r2SCAN+rVV10 gives Li2CuTaSe4 (space group P-42m) an electric field gradient (EFG) Vzz at lithium nuclei of -0.05 ×10²¹ V/m², an EFG asymmetry parameter η at the Li site of 0.36, a Li quadrupolar coupling constant CQ (absolute value) of 0.048 MHz, a highest nuclear quadrupole resonance frequency of lithium of 0.025 MHz, an electric field gradient (EFG) Vzz at copper nuclei of -1.46 ×10²¹ V/m² and an EFG asymmetry parameter η at the Cu site of 0.00. PBEsol predicts that a (11-20)-oriented Cs2TcF6 surface (space group P-3m1) (6.2 Å film) has an E_surf of 0.26 J/m2. optB88-vdW gives tungsten at the molybdenum position in TiMoAlN (space group P63mc) (1 in 8) (remark: doubtful: it includes the strain energy of another functional's geometry) a ΔE_sub of 0.41 eV. HSE06 gives Sn2Nb2O7 (space group C2/m) a calculated minimum direct energy gap of 2.74 eV and a calculated band-gap energy (incl. SOC) of 2.52 eV. As measured, Sn2Nb2O7 (Fd-3m) has a band gap of 2.3 eV (powder, diffuse reflectance absorption edge). r2SCAN gives In2CS (space group I-42d) (+1.5% uniaxial strain along [110]) a calculated energy gap of 0.90 eV. HSE06 gives BiInO4 (space group Cmmm) a calculated minimum direct energy gap of 0.78 eV and a calculated band-gap energy (incl. SOC) of 0.83 eV. r2SCAN+rVV10 predicts that TlGdMnSe3 (space group Cmcm) has a 3d-projected electron count per Mn site in the occupied bands of 5.3, a VBM-referenced center of mass of the occupied Mn 3d partial DOS of -2.72 eV, a 4p-projected electron count per Se site in the occupied bands of 4.7 and a VBM-referenced center of mass of the occupied Se 4p partial DOS of -2.19 eV. r2SCAN predicts that LiCd2IO6 (space group R-3) has a ⟨q_Bader⟩(Li) of 0.92 e, a ⟨q_Bader⟩(Cd) of 1.37 e, a ⟨q_Bader⟩(I) of 3.63 e and a ⟨q_Bader⟩(O) of -1.22 e. r2SCAN gives a random mixed crystal of In2Si0.5Ge1.5O7 (space group C2/m) a formation energy from the elements of -2.00 eV per atom. rVV10 predicts that Se substituting for Te (site 5 of 5) in Hf3STe5 (space group P3m1) (1 in 20) has a ΔE_sub of -0.69 eV. r2SCAN+U+rVV10 shifted to the HSE06 gap predicts that TlPb2MnCl8 (space group P2/m) has a refractive index n (λ → ∞) of 2.26, a high-frequency dielectric constant ε∞ of 5.13, an index of refraction n for 589 nm light of 2.04, an optical anisotropy Δn in the long-wavelength limit of 0.123, a Δn(589 nm) of 0.122 and an energy at which direct absorption first reaches 1 per micrometre of 0.89 eV. r2SCAN predicts that Ba4AuO (space group I41/a) has a calculated band-gap energy (incl. SOC) of 0.00 eV. r2SCAN predicts that Y2Pt4CuSb3 (space group P-4m2) has an unscreened free-carrier plasma energy ħω_p of 3.87 eV, a minimum unscreened plasma energy over polarizations of 3.05 eV, a lowest plasmon excitation energy of 14.78 eV, a percentage of solar radiation absorbed by an opaque slab of 47 %, a daylight transmission at 10 nm thickness of 33 % and a hyperbolic bandwidth of 0.00 eV. r2SCAN gives the Hf 4f level in CeHf3O8 (space group P1) (reference: hafnium, in space group 194) an electron binding energy with the valence band edge Ev taken as zero of 14.28 eV, a ΔBE of 0.08 eV, an initial-state core-level shift of -1.72 eV and a relaxation contribution to the binding energy shift of 1.80 eV. r2SCAN shifted to the HSE06 gap gives Na2CaZrO4 (space group P2/m) a refractive index at 589 nm at 40° to the c axis of 1.78, a real part of the refractive index for E ∥ b at 589 nm of 1.87 and a refractive index at 589 nm in a direction 20° from the a axis of 1.92. r2SCAN gives Hf2RhCu (space group P4/mmm) a wavelength of the reflectance dip of 400 nm and a reflectance at the dip of 32 %. r2SCAN predicts that a (010)-oriented CaHoV2O6 surface (space group Pc) has an E_surf of 1.34 J/m2. r2SCAN predicts that Cu2SiS3 (space group Fdd2) has a square root of the a-axis mean-square displacement of S at 298 K of 0.090 Å, an rms displacement u_rms of S along [010] at T = 298 K of 0.088 Å and a root mean square atomic displacement (S, ∥ c, 298 K) of 0.089 Å. r2SCAN+rVV10 predicts that Fr3TcO4 (space group Pmn21) has a total magnetic moment per atom of 0.00 μB/atom. HSE06 predicts that Li5VO4F (space group Cc) has a calculated minimum direct energy gap of 3.10 eV. r2SCAN+rVV10 predicts that PtHg2 (space group P4/mmm) has an a-axis length of 4.725 Å and a c of 2.946 Å. When PtHg2 (P4/mmm) is measured, a = 4.687, c = 2.913 Å (diffraction). r2SCAN+rVV10 gives A7 P a formation energy from the elements of 0.05 eV per atom. As measured, P (red) has a formation enthalpy of -18.4 kJ/mol (298 K, relative to white P). r2SCAN+U predicts that Ni2Te3O8 (space group C2/c) (at 600 K) has a heat-carrier mean free path (median) of 15 nm, a median speed of heat-carrying phonons of 2.3 km/s and a median phonon lifetime (heat-carrying modes) of 6.0 ps. r2SCAN+rVV10 predicts that Cs6K3GaSb4 (space group P63/mmc) has a calculated minimum direct energy gap of 1.04 eV and a calculated band-gap energy (incl. SOC) of 0.99 eV. r2SCAN predicts that K4Tl3AuO8 (space group C2/m) has a formation energy from the elements of -1.07 eV per atom. r2SCAN predicts that Tl3Sc3HfS8 (space group R-3m) has a VBM-referenced center of mass of the occupied S 3p partial DOS of -2.71 eV. r2SCAN+rVV10 predicts that silver (100) grown on barium oxide (100) (remark: this method failed a lab check: work of separation) has a work of separation (WoS) of 0.602 J/m2. r2SCAN+rVV10 shifted to the HSE06 gap predicts that Cs2K3NaBr6 (space group C2/m) has an energy at which direct absorption first reaches 1 per micrometre of 5.45 eV, a calculated absorption edge offset above Eg of 0.05 eV, an energy at which direct absorption first reaches 10 per micrometre of 6.25 eV, a direct absorption coefficient at 589 nm of 0.00 per μm and a photovoltaic efficiency limit of a 0.5 μm film from direct optical transitions of 0.0 %. r2SCAN gives Hf2NiPt9 (space group P4/mmm) a density of states at the Fermi energy of 0.63 per eV per atom. r2SCAN+rVV10 predicts that aluminum phosphide (110) grown on silicon carbide (110) [F-43m] has a work of separation (WoS) of 2.58 J/m2, a shortest film–substrate distance of 1.89 Å and an interface dipole potential step ΔV of -0.384 eV. r2SCAN predicts that MnPtCuGa (space group F-43m) has a CIE 1976 lightness of 73, a CIE 1976 a* coordinate of -1, a CIE b* of 11 and a C* of 11. r2SCAN+rVV10 with HSE06 band edges predicts that an indium monovacancy in ZnIn2Te3Se (space group P1) (site 1a at 0.48 0.52 1.0) has an unpaired electron count at charge +1 of 0.00, an unpaired electron count at charge -2 of 1 and an unpaired electron count at charge -3 of 0.00.